Calculated properties

* CrO5Y2 in Pnma, #62: r²SCAN+U enthalpy of formation -3.28 eV atom⁻¹
* titanium monosulfide in P-6m2, #187: r²SCAN enthalpy of formation -1.65 eV atom⁻¹; vs experimental value: TiS (P63/mmc): formation enthalpy = -269.8 kJ/mol (thermochemical tables of Kubaschewski et al.)
* Mn2Sc6Sn in Immm, #71: r²SCAN enthalpy of formation -0.21 eV atom⁻¹
* Ca10O(PO4)6 in P-6: r²SCAN enthalpy of formation -3.14 eV atom⁻¹